First-principles data

trigonal Ba4BN3H2 (P-3m1, no. 164); HSE06; atomic volume: 22.5 Å3/atom
Eu3Pt2 (R-3); r2SCAN; atomic volume: 26.9 Å3/atom
K3O(NO2) (Pmm2); r²SCAN+rVV10; atomic volume: 19.3 Å3/atom [observed: K3O(NO2) (I4cm): volume = 19.74 Å³/atom (diffraction)]
monoclinic CoMoCl6 (C2, no. 5); r²SCAN+U; atomic volume: 25.7 Å3/atom
cubic LiYPtSn (F-43m, no. 216); r2SCAN; atomic volume: 18.8 Å3/atom
orthorhombic TaWO4 (Cmmm, no. 65); PBE; atomic volume: 11.7 Å3/atom
orthorhombic Pd3B (Pnma, no. 62); r2SCAN; atomic volume: 12.7 Å3/atom [observed: volume = 12.49 Å³/atom (diffraction)]
orthorhombic BaMgSi (Pnma, no. 62); r2SCAN; atomic volume: 27.9 Å3/atom [observed: BaMgSi (P4/nmm): volume = 27.88 Å³/atom (diffraction)]
rhombohedral CsBeCl3 (R-3c, no. 167); r²SCAN+rVV10; atomic volume: 38.8 Å3/atom
Li2AuSb (F-43m); HSE06; atomic volume: 17.5 Å3/atom [observed: volume = 16.71 Å³/atom (diffraction)]
akimotoite (MgSiO3); r²SCAN0; atomic volume: 8.6 Å3/atom [observed: volume = 8.75 Å³/atom (diffraction)]
rhombohedral GaAlO3 (R3m, no. 160), (0001) biaxial strain, ε = +0.5%; rev-vdW-DF2; atomic volume: 10.3 Å3/atom
orthorhombic EuY2O4 (Cmcm, no. 63); r2SCAN; atomic volume: 14.6 Å3/atom
NaN3 (R-3m), +3% uniaxial strain along [11-20]; SevenNet-0 (machine-learned potential); atomic volume: 15.4 Å3/atom
VAlNAs (P3m1); PBEsol; atomic volume: 15.6 Å3/atom
antiperovskite Sc3InC; PET-OMAD-S (machine-learned potential); atomic volume: 18.3 Å3/atom
α-ZnAl2S4; PBE; atomic volume: 18.3 Å3/atom [observed: volume = 17.88 Å³/atom (diffraction)]
rhombohedral LiMn2RuO6 (R3, no. 146); r2SCAN; atomic volume: 9.8 Å3/atom
rhombohedral Lu2Mg3Pd5 (R-3m, no. 166); r2SCAN; atomic volume: 17.7 Å3/atom
rhombohedral Eu3SeF4 (R-3m, no. 166); PBE; atomic volume: 19.8 Å3/atom
orthorhombic Al2Ti (Immm, no. 71); r2SCAN; atomic volume: 16.1 Å3/atom [observed: Al2Ti (Cmmm): volume = 16.09 Å³/atom (diffraction)]
orthorhombic Cs2Hg2BiSb (Pmm2, no. 25); r²SCAN+rVV10; atomic volume: 40.7 Å3/atom
trigonal Na7Pd4As (P3m1, no. 156), NM calculation; r2SCAN; atomic volume: 24.9 Å3/atom
tetragonal Cr2Tl (I4/mmm, no. 139); SevenNet-l3i5 (machine-learned potential); atomic volume: 13.5 Å3/atom
trigonal GaAlP2 (P3m1, no. 156), -2% uniaxial strain parallel to [0001]; GFN1-xTB (tight binding); atomic volume: 21.7 Å3/atom
Nb2C (P-3m1); r2SCAN; atomic volume: 14.1 Å3/atom
orthorhombic RaBaSiS4 (Pnma, no. 62); r²SCAN+rVV10; atomic volume: 27.2 Å3/atom
hexagonal EuMgSi (P-62m, no. 189); r2SCAN; atomic volume: 23.7 Å3/atom
monoclinic Na4PdSe2S (C2/m, no. 12); optB86b-vdW; atomic volume: 22.0 Å3/atom
rock-salt ScS, (111) biaxial strain, ε = +2%; RPBE; atomic volume: 18.7 Å3/atom [observed: unstrained ScS (Fm-3m): volume = 17.23 Å³/atom (diffraction)]
B1 PbTe, (001) biaxial strain, ε = +0.75%; PET-OMat-S (machine-learned potential); atomic volume: 36.0 Å3/atom [observed: unstrained PbTe (Fm-3m): volume = 29.18 Å³/atom (diffraction)]
cubic Hf3ZrNi4Sn4 (P-43m, no. 215); LDA; atomic volume: 18.0 Å3/atom